{"formula": "Rb2SnO3", "sg": "Cmcm", "xc": "DFT-r2SCAN", "net moment [μB/atom]": 0.0}
{"formula": "DyMoO4Cl", "sg": "C2/m", "xc": "DFT-r2SCAN", "remark": "4f moments left out", "net moment [μB/atom]": 0.0}
{"formula": "CsKPtTe2", "sg": "Cmcm", "xc": "optB86b-vdW", "net moment [μB/atom]": 0.0}
{"formula": "Sr2Ca3Ga5Si5", "sg": "P-6m2", "xc": "r²SCAN+rVV10", "net moment [μB/atom]": 0.0}
{"formula": "K4SbTe7", "sg": "P-4m2", "xc": "r²SCAN+rVV10", "net moment [μB/atom]": 0.0}
{"formula": "Li2NiP2", "sg": "P21/c", "xc": "DFT-r2SCAN", "net moment [μB/atom]": 0.0}
{"formula": "Cs2Ni3S4", "sg": "Fddd", "xc": "r²SCAN+rVV10", "net moment [μB/atom]": 0.0}
{"formula": "Mg2NbN3", "sg": "P-1", "xc": "DFT-r2SCAN", "net moment [μB/atom]": 0.0}
{"formula": "Y2OsSi2", "sg": "C2/m", "xc": "DFT-r2SCAN", "net moment [μB/atom]": 0.0}
{"formula": "BaBeSiO4", "sg": "P213", "xc": "DFT-r2SCAN", "net moment [μB/atom]": 0.0}
{"formula": "ScIr2Si2", "sg": "P4/nmm", "xc": "DFT-r2SCAN", "net moment [μB/atom]": 0.0}
{"formula": "Mn2HfSb", "sg": "I4/mmm", "xc": "DFT-r2SCAN", "net moment [μB/atom]": 1.7}
{"formula": "CaBe2P2", "sg": "P-3m1", "xc": "r²SCAN+rVV10", "net moment [μB/atom]": 0.0}
{"formula": "NpCoB4", "sg": "P4/mmm", "xc": "DFT-r2SCAN", "net moment [μB/atom]": 0.6}
{"formula": "TiNbRu2", "sg": "P4/mmm", "xc": "DFT-r2SCAN", "net moment [μB/atom]": 0.0}
{"formula": "Na2Pd3In", "sg": "R-3m", "xc": "DFT-r2SCAN", "net moment [μB/atom]": 0.0}
{"formula": "Bi12SnO20", "sg": "I23", "xc": "DFT-r2SCAN", "net moment [μB/atom]": 0.0}
{"formula": "SrFeO3", "sg": "R-3m", "xc": "r²SCAN+U", "net moment [μB/atom]": 0.5, "experiment": "SrFeO3 (Pm-3m): saturation moment per atom = 0.7 μB (in a saturating field, 4 K, pulsed-field magnetization along [111])"}
{"formula": "AgZnAl", "sg": "P-3m1", "xc": "DFT-r2SCAN", "net moment [μB/atom]": 0.0}
{"formula": "As2SO4F4", "sg": "P-4", "xc": "r²SCAN+rVV10", "net moment [μB/atom]": 0.0}
{"formula": "Ti2CoCu", "sg": "P4/mmm", "xc": "DFT-r2SCAN", "net moment [μB/atom]": 0.0}
{"formula": "Be4WO7", "sg": "F-43m", "xc": "DFT-r2SCAN", "net moment [μB/atom]": 0.0}
{"formula": "Au4ICl7", "sg": "P1", "xc": "DFT-r2SCAN", "net moment [μB/atom]": 0.0}
{"formula": "SrLaMgTaO6", "sg": "C2/m", "xc": "DFT-r2SCAN", "net moment [μB/atom]": 0.0}
{"formula": "ZrPdSb", "sg": "Pnma", "xc": "DFT-r2SCAN", "net moment [μB/atom]": 0.0}
{"formula": "Lu2Zn17", "sg": "R-3m", "xc": "DFT-r2SCAN", "net moment [μB/atom]": 0.0}
{"formula": "Ba(BH4)2", "sg": "Fm-3m", "xc": "DFT-r2SCAN", "net moment [μB/atom]": 0.0}
{"formula": "CsFeF3", "sg": "C2/m", "xc": "r²SCAN+U", "net moment [μB/atom]": 0.4, "experiment": "CsFeF3 (6H, P63/mmc): saturation moment per atom = 0.28 μB"}
{"formula": "MnCo3", "sg": "R-3m", "xc": "DFT-r2SCAN", "net moment [μB/atom]": 2.3, "experiment": "Co0.75Mn0.25 (alloy, Fm-3m): saturation moment per atom = 0.5 μB (magnetisation)"}
{"formula": "TaFe4As2", "sg": "P42/mnm", "xc": "DFT-r2SCAN", "net moment [μB/atom]": 1.3}
{"formula": "Ni3IrTa2Te4", "sg": "P21/m", "xc": "r²SCAN+rVV10", "net moment [μB/atom]": 0.0}
{"formula": "Rb2Na9LiO6", "sg": "Pm", "xc": "DFT-r2SCAN", "net moment [μB/atom]": 0.0}